{"compound": "NiV3O8", "space_group": "P1", "system": "at 300 K", "method": "r2SCAN+U", "phonon frequency below which 50% of the heat is carried [cm-1]": 67, "phonon frequency below which 90% of the heat is carried [cm-1]": 194}
{"compound": "GdTaO4", "space_group": "P2/c", "system": "-1% biaxial strain in the (001) plane", "measured": "unstrained GdTaO4 (P2/c): volume = 12.61 Å³/atom (diffraction)", "method": "PBEsol", "V/N [A^3/atom]": 12}
{"compound": "Si3C", "space_group": "Imm2", "system": "-3% biaxial strain in the (001) plane", "method": "HSE06", "calculated bandgap [eV]": 0.0}
{"compound": "Cs3SO4H", "space_group": "P-43m", "method": "PBEsol", "harmonic average of the effective mass of holes over crystal directions [m_0]": 0.502, "GH [GPa]": 11.44, "aggregate Young's modulus Y (VRH) [GPa]": 29.16, "elastic constant C11 [GPa]": 38.28, "elastic constant C12 [GPa]": 13.24}
{"compound": "LaY3O6", "space_group": "R3", "method": "r2SCAN+U, at the ground state's structure", "estimated depth of the Ce³⁺ 5d level below the conduction band edge [eV]": 0.47}
{"compound": "MgSnN2", "space_group": "Cm", "method": "SevenNet-l3i5+D3(BJ) (machine-learned potential)", "lowest optical phonon frequency at Γ (imaginary shown as negative) [cm-1]": 101.5}
{"compound": "LiPa2O5", "space_group": "C2/c", "method": "HSE06", "maximum absolute local magnetic moment on Pa (atomic-sphere integration) [μ_B]": 0.39}
{"compound": "CaBiO3", "space_group": "R3", "method": "r²SCAN", "mean phonon frequency ⟨ω⟩ for Ca atoms [cm-1]": 224, "mean phonon frequency ⟨ω⟩ for Bi atoms [cm-1]": 127, "mean phonon frequency ⟨ω⟩ for O atoms [cm-1]": 369}